crystal	space group	functional	remark	result	expt.
samarium orthoantimonate	P2$_{1}$/c, no. 14	HSE06	4f levels left out	theoretical E$_{g}$ (direct) 4.28 eV; theoretical energy gap including spin-orbit interaction 4.24 eV; theoretical lowest direct bandgap including spin-orbit interaction 4.27 eV	-
AgCrSnS$_{4}$	Imma, no. 74	HSE06	-	theoretical E$_{g}$ (direct) 1.39 eV; theoretical energy gap including spin-orbit interaction 1.38 eV	-
LiNbTe3O12	P2	HSE06	-	theoretical E$_{g}$ (direct) 3.64 eV; theoretical energy gap including spin-orbit interaction 3.65 eV; theoretical lowest direct bandgap including spin-orbit interaction 3.65 eV	-
LiSbP2S6	R3	r2SCAN	-	theoretical E$_{g}$ (direct) 2.44 eV	-
In2S3	R-3	r2SCAN	-	theoretical E$_{g}$ (direct) 1.15 eV	In2S3 (β, tetragonal, spinel type, I41/amd): smallest direct gap = 2.03 eV
double perovskite Sr$_{2}$SmBiO$_{6}$	-	HSE06	4f levels left out	theoretical E$_{g}$ (direct) 3.94 eV; theoretical energy gap including spin-orbit interaction 3.65 eV; theoretical lowest direct bandgap including spin-orbit interaction 3.96 eV	-
C$_{6}$H$_{16}$Ag$_{2}$Cl$_{4}$N$_{2}$	P2$_{1}$/c, no. 14	r²SCAN+rVV10	-	theoretical E$_{g}$ (direct) 3.41 eV	-
CuC$_{2}$NH$_{2}$Br	P$\bar{1}$, no. 2	HSE06	-	theoretical E$_{g}$ (direct) 2.40 eV; theoretical energy gap including spin-orbit interaction 2.07 eV	-
LiTl$_{3}$Pa$_{2}$Se$_{6}$	C2/m, no. 12	HSE06	-	theoretical E$_{g}$ (direct) 2.14 eV	-
CsMo$_{3}$I$_{3}$Cl$_{4}$	P$\bar{3}$1c, no. 163	HSE06	-	theoretical E$_{g}$ (direct) 3.51 eV; theoretical energy gap including spin-orbit interaction 3.30 eV; theoretical lowest direct bandgap including spin-orbit interaction 3.30 eV	-
KSr$_{3}$BiO$_{6}$	R$\bar{3}$c, no. 167	r2SCAN	-	theoretical E$_{g}$ (direct) 2.33 eV; theoretical energy gap including spin-orbit interaction 2.25 eV	-
Sr$_{2}$YSbO$_{6}$	Fm$\bar{3}$m, no. 225	r2SCAN	-	theoretical E$_{g}$ (direct) 4.61 eV; theoretical energy gap including spin-orbit interaction 4.61 eV	-
Lu(OH)3	R-3	HSE06	-	theoretical E$_{g}$ (direct) 6.66 eV; theoretical energy gap including spin-orbit interaction 6.56 eV; theoretical lowest direct bandgap including spin-orbit interaction 6.62 eV	-
TiVS3	R-3	HSE06	-	theoretical E$_{g}$ (direct) 1.15 eV	-
cubic pyrochlore Cd$_{2}$Re$_{2}$O$_{7}$	-	B3LYP	-	theoretical E$_{g}$ (direct) 1.01 eV	-
Rb$_{2}$Na$_{3}$H$_{5}$	C2/m, no. 12	r2SCAN	-	theoretical E$_{g}$ (direct) 3.66 eV	-
Rb$_{2}$EuCdBi$_{2}$	P$\bar{4}$m2, no. 115	r²SCAN+rVV10	-	theoretical E$_{g}$ (direct) 0.16 eV; theoretical energy gap including spin-orbit interaction 0.00 eV	-
YTeBr	Pmmn, no. 59	HSE06	-	theoretical E$_{g}$ (direct) 2.13 eV; theoretical energy gap including spin-orbit interaction 1.85 eV; theoretical lowest direct bandgap including spin-orbit interaction 1.98 eV	-
V(PO4)F	C2/c	HSE06	-	theoretical E$_{g}$ (direct) 2.88 eV	-
Na2S2O3	P21/c	r2SCAN	-	theoretical E$_{g}$ (direct) 4.87 eV	-
AlSeI	Pca21	HSE06	-	theoretical E$_{g}$ (direct) 3.84 eV; theoretical energy gap including spin-orbit interaction 3.55 eV; theoretical lowest direct bandgap including spin-orbit interaction 3.55 eV	-
Cs$_{4}$UO$_{2}$(CO$_{3}$)$_{3}$	C2/c, no. 15	HSE06	-	theoretical E$_{g}$ (direct) 4.18 eV; theoretical energy gap including spin-orbit interaction 3.99 eV; theoretical lowest direct bandgap including spin-orbit interaction 3.99 eV	-
PtTiS$_{4}$	P2/m, no. 10	HSE06	-	theoretical E$_{g}$ (direct) 1.29 eV; theoretical energy gap including spin-orbit interaction 1.23 eV; theoretical lowest direct bandgap including spin-orbit interaction 1.28 eV	-
Sc4Zr3O12	P1	HSE06	-	theoretical E$_{g}$ (direct) 5.78 eV; theoretical energy gap including spin-orbit interaction 5.76 eV	-
K$_{2}$PbMnBr$_{6}$	R$\bar{3}$, no. 148	HSE06	-	theoretical E$_{g}$ (direct) 3.92 eV; theoretical energy gap including spin-orbit interaction 3.36 eV	-
RbScGeS$_{4}$	P2$_{1}$/m, no. 11	HSE06	-	theoretical E$_{g}$ (direct) 2.72 eV; theoretical energy gap including spin-orbit interaction 2.70 eV	-
C$_{12}$H$_{12}$O$_{3}$SeW	P$\bar{1}$, no. 2	HSE06	-	theoretical E$_{g}$ (direct) 2.96 eV; theoretical energy gap including spin-orbit interaction 2.92 eV; theoretical lowest direct bandgap including spin-orbit interaction 2.95 eV	-
wurtzite-derived Zn$_{3}$WN$_{4}$	-	GW (G0W0@r²SCAN)	-	theoretical E$_{g}$ (direct) 4.02 eV; quasiparticle renormalization factor Z at the VBM 0.77; quasiparticle weight at the conduction band minimum 0.81; theoretical energy gap including spin-orbit interaction 3.77 eV; theoretical lowest direct bandgap including spin-orbit interaction 4.02 eV	band gap = 4.0 eV (powder, diffuse reflectance)
AgHgSI	P2$_{1}$2$_{1}$2$_{1}$, no. 19	HSE06	-	theoretical E$_{g}$ (direct) 2.47 eV; theoretical energy gap including spin-orbit interaction 2.37 eV; theoretical lowest direct bandgap including spin-orbit interaction 2.37 eV	-
La$_{2}$GeAt$_{2}$	P$\bar{3}$m1, no. 164	r²SCAN+rVV10	-	theoretical E$_{g}$ (direct) 0.58 eV; theoretical energy gap including spin-orbit interaction 0.28 eV; theoretical lowest direct bandgap including spin-orbit interaction 0.51 eV	-
SnGe$_{6}$Se$_{8}$	R$\bar{3}$, no. 148	HSE06	-	theoretical E$_{g}$ (direct) 0.95 eV; theoretical energy gap including spin-orbit interaction 0.86 eV; theoretical lowest direct bandgap including spin-orbit interaction 0.94 eV	-
Li$_{3}$LuCl$_{6}$	C2, no. 5	HSE06	-	theoretical E$_{g}$ (direct) 6.92 eV	-